Calculated properties

Formula	Symmetry	System	Theory	Remark	Result	expt.
Cs2 Cu3 F12 Ir1	R-3m	-	r2SCAN+U	-	absolute value of eQV_zz/h at the copper nucleus 118 MHz; maximum copper nuclear quadrupole resonance (NQR) frequency 59.2 MHz	-
C8H6Mn2O6S3	P2_1/m	-	r2SCAN+rVV10	-	electron effective mass m* 2.00 m_e	-
Cr1 Rh4 Ti5	P4/mmm	-	r2SCAN meta-GGA	-	11 component of the elastic stiffness tensor in Voigt notation 203 GPa; 12 component of the elastic stiffness tensor in Voigt notation 205 GPa; 13 component of the elastic stiffness tensor in Voigt notation 145 GPa; 33 component of the elastic stiffness tensor in Voigt notation 295 GPa; 44 component of the elastic stiffness tensor in Voigt notation 63.1 GPa; 66 component of the elastic stiffness tensor in Voigt notation 72.7 GPa	-
Ge4 Li4 Nd3(001) surface	Immm	top layer Nd, then NdGe2	r2SCAN meta-GGA	-	work function Φ 2.08 eV	-
La4Ag3	I4/mmm	-	r2SCAN meta-GGA	metallic, and in good metals electrons carry most of the heat	K/G 2.11; longitudinal sound velocity 2.93 km s⁻¹; sound velocity v_T (shear mode) 1.58 km s⁻¹; Debye velocity 1.76 km s⁻¹; θ_D 170 K; glass limit of κ_lat 0.35 W/(m·K)	-
Cd1 Mg1 O2	R-3m	electron carriers	r2SCAN+SOC	-	absolute Seebeck coefficient S(T = 300 K) at doping level N = 1e+18 cm⁻³ -320 uV/K; absolute Seebeck coefficient S(T = 300 K) at doping level N = 1e+19 cm⁻³ -141 uV/K; absolute Seebeck coefficient S(T = 300 K) at doping level N = 1e+20 cm⁻³ -38 uV/K	-
alpha-tungsten disilicide	-	-	SCAN	-	modulus of elasticity in shear (isotropic) 199 GPa; polycrystalline Young's modulus E 465 GPa; isotropic Poisson's ratio 0.170; elastic tensor component C11 454 GPa; elastic tensor component C12 118 GPa; elastic tensor component C13 99.6 GPa	shear modulus = 204 GPa, Young's modulus = 468 GPa, Poisson's ratio = 0.14, C11 = 442.8 GPa, C12 = 121.7 GPa, C13 = 81 GPa
Au2 Si2 Ti5	Cmce	-	r2SCAN meta-GGA	-	g(E_F) 0.78 per eV per atom	-
Ag2 K1 Na3 Sb2	Pm	-	HSE06 hybrid DFT	-	computed minimum direct energy gap 1.43 eV; computed E_g^SOC 1.06 eV; computed min. direct gap (incl. SOC) 1.36 eV	-
B4 Mn1 Th1	Pbam	double counting: fixed, bands: r2scan, kelvin: 600	r2SCAN+DMFT at 600 K with a fixed double counting	-	relative change in resistivity for a tenfold reduction in the assumed scattering rate 57 %	-
Mo1 O24 P6 V3	P1	-	r2SCAN+U	-	Curie point 25 K; T_MFA 37 K; T_CW 35 K; magnon bandwidth 24 meV; spin wave stiffness parameter D_sw 70 meV Å²; exchange constant A 0.19 pJ/m	-
GaAlO3	R3c	-	DD-RSH-CAM with spin-orbit coupling	-	computed band gap 7.49 eV	GaAlO3 (alloy, R-3c): band gap = 6.45 eV (film, XPS energy-loss onset)
Ag1 Ni1 O4 Pt1	Imma	-	r2SCAN+U	-	N(E_F) with SOC 0.25 per eV per atom	-
cobalt(II) fluoride (CoF2)	Pnma	-	r2SCAN+U	-	ΔE_hull 42 meV/atom; density 4.46 g cm⁻³	CoF2 (tetragonal, P42/mnm): density = 4.46 g/cm³
lithium azide (LiN3)	C2/m	-	r2SCAN meta-GGA	-	11 component of the elastic stiffness tensor in Voigt notation 73.2 GPa; 12 component of the elastic stiffness tensor in Voigt notation 21.1 GPa; 13 component of the elastic stiffness tensor in Voigt notation 15.4 GPa; 22 component of the elastic stiffness tensor in Voigt notation 58.6 GPa; 23 component of the elastic stiffness tensor in Voigt notation 21.3 GPa; 33 component of the elastic stiffness tensor in Voigt notation 151 GPa	-
Co2 O4 Sr1	Pmmn	-	r2SCAN+U	-	ΔE_hull 0.0 meV/atom; density 5.57 g cm⁻³	-